When Ta$_{2}$NbTe$_{6}$ in C2/m, #12 is calculated with PBEsol+DMFT at 600 K with a fixed double counting, the magnetic-ion share of the DMFT DOS at the gap edge where that share is smaller (0 if gapless or if a wide band sets the gap) is 0.00 % and the electronic heat capacity coefficient by DMFT is 8.37 mJ/(mol K²). We ran PBEsol+DMFT on YFeB in P4/nmm and found that its Sommerfeld parameter γ is 12.309 mJ/(mol K²). When MgZrPd$_{2}$Bi$_{2}$ in I$\bar{4}$2d, #122 is calculated with r2SCAN, the heat capacity at constant volume (50 K) is 57.0 J/(mol K), the heat capacity at constant volume (100 K) is 109.8 J/(mol K), the heat capacity at constant volume (200 K) is 137.4 J/(mol K), the heat capacity at constant volume (298 K) is 144.0 J/(mol K), the heat capacity at constant volume (600 K) is 148.2 J/(mol K) and the heat capacity at constant volume (1000 K) is 149.4 J/(mol K). We ran r2SCAN on Al$_{4}$SiC$_{4}$ in P6$_{3}$mc, #186 and found that its V(300 K) is 11.32 Å3/atom, its mass density at 300 K is 3.00 g/cm3, its static bulk modulus is 180 GPa, its incompressibility at 0 K is 175 GPa, its incompressibility at 300 K is 174 GPa and its isobaric heat capacity at 300 K is 144.9 J/(mol K). In experiments on Al4SiC4 (P63mc), the volume is 11.20 Å³/atom (298 K, diffraction), the density is 3.03 g/cm³ (hexagonal) and the bulk modulus is 182 GPa (powder, 295 K, energy-dispersive synchrotron X-ray diffraction to 6 GPa). We ran r2SCAN on Zr$_{4}$InC$_{2}$Sb in P$\bar{6}$m2, #187 and found that its energy above the convex hull is 28 meV per atom, its cohesive energy is 6.23 eV atom⁻¹, its N(E$_{F}$) is 0.34 per eV per atom, its unrenormalized Sommerfeld coefficient γ$_{0}$ is 6.48 mJ/(mol K²), its mass density is 7.13 g/cm3 and its ΔH$_{f}$ (incl. SOC) is -0.864 eV atom⁻¹. We ran r²SCAN+rVV10 on melt-quenched amorphous SnAlInO$_{x}$ (Sn:Al:In = 68:18:14) (remark: a learned potential made the glass) and found that its S$_{vib}$(300 K) is 2.26 k_B per atom and its vibrational zero-point energy is 71.4 meV per atom. When V$_{3}$Cr$_{3}$Sn$_{2}$ in R32, #155 is calculated with r2SCAN, the energy above the convex hull is 98 meV per atom, the cohesive energy is 3.87 eV atom⁻¹, the N(E$_{F}$) is 0.34 per eV per atom, the unrenormalized Sommerfeld coefficient γ$_{0}$ is 6.48 mJ/(mol K²), the mass density is 6.95 g/cm3 and the ΔH$_{f}$ (incl. SOC) is 0.002 eV atom⁻¹. We ran PBEsol+DMFT on SrAlPdGe2 in I-4m2 and found that its Sommerfeld parameter γ is 2.890 mJ/(mol K²).